Computed values

monoclinic AlVNb2O8 (Cm), spins antiparallel between neighbouring (110) planes | DFT (PBEsol) | volume 12.1 A^3/atom
cubic Cu3Sn (Pm-3m) | r²SCAN+rVV10 | bulk modulus K 132 GPa; vs expt.: Cu3Sn (Pmmn): bulk modulus 113.8 GPa (ultrasonic pulse-echo)
rock-salt CaO (Fm-3m), partner: Mg(0001), face: (1 0 0) | a learned potential, on a structure that it relaxed and DFT didn't | adhesion work with the magnesium (0001) surface predicted by a machine-learned interatomic potential on its own optimized geometry, without DFT optimization 0.49 J/m^2
Y2Hf2O7 pyrochlore | DFT (r2SCAN) | G 103 GPa | modulus of elasticity 260 GPa
cubic AlMo4S8 (F-43m) | GW (G0W0 from r²SCAN) | calculated minimum direct energy gap 0.86 eV | separation of the spin-resolved valence band edges Ev↑ and Ev↓ 0.00 eV | absolute energy difference between the majority- and minority-spin CBMs 1.11 eV | quasiparticle weight at the valence band maximum 0.73 | quasiparticle weight at the conduction band minimum 0.74
orthorhombic SrTeS3 (P2_12_12_1) | r²SCAN+rVV10 shifted to the HSE06 gap | refractive index n (λ → ∞) 2.73 | electronic dielectric constant 7.46 | n at 589 nm 3.04 | long-wavelength birefringence 0.034 | double refraction for 589 nm light 0.073 | photon energy hν at the 1 per micron onset of direct absorption 2.67 eV
Ca2SrO3 (P-3m1) | mBEEF | volume 15.3 A^3/atom
tetragonal Nb6VPd (I4/mmm) | DFT (r2SCAN) (remark: metallic, and in good metals electrons carry most of the heat) | bulk modulus divided by modulus of rigidity 3.59 | longitudinal wave velocity 5.23 km/s | vt 2.36 km/s | vm 2.66 km/s | Debye temperature TD 307 K | minimum lattice thermal conductivity 0.83 W/(m·K)
tetragonal Ba2SrMgO (P4/mmm) | DFT (r2SCAN) | volume 33.4 A^3/atom
orthorhombic Ca2Au2Ga (Immm) | DFT (r2SCAN) | hyperbolic bandwidth 0.00 eV | mean ε2 over 800–2500 nm (interband only, no Drude term) 47
In0.6875Ga0.3125As/In0.3125Al0.6875As0.8125Sb0.1875 on InP(001) | HSE06 + SOC | conduction band offset of the second layer with respect to the first layer 0.884 eV | valence band offset of the first layer with respect to the second layer 0.140 eV | calculated band gap Eg of the first layer 0.477 eV | calculated band gap Eg of the second layer 1.50 eV
tetragonal Y4FeAs4O (I4mm) | r²SCAN+rVV10 (remark: the magnetic order is undecided) | largest atomic magnetic moment 2.81 μB | saturation magnetization 0.00 T | magnitude of the spin polarisation P at the Fermi energy 0.00 % | energetic preference for ferromagnetism over the lowest-lying alternative ordering -156 meV per magnetic atom
CuAu-I ordered InGaAs2 | HSE06 with spin-orbit coupling where it matters, at 300 K | HSE06 density-of-states hole mass mdh 0.27 m_e
Sr2Ir2Al (C2/c) | DFT (r2SCAN) | ε2^inter(3 eV) 12 | ε2^inter(5 eV) 5.1
triclinic Ba3Ge2B6O16 (P-1) | DFT (r2SCAN) | r2SCAN band gap at 300 K 3.95 eV
orthorhombic YIr5Si2 (Immm) | DFT (r2SCAN) | average Bader volume of Y 14.2 Å3 | average Bader volume of Ir 19.2 Å3 | average Bader volume of Si 8.0 Å3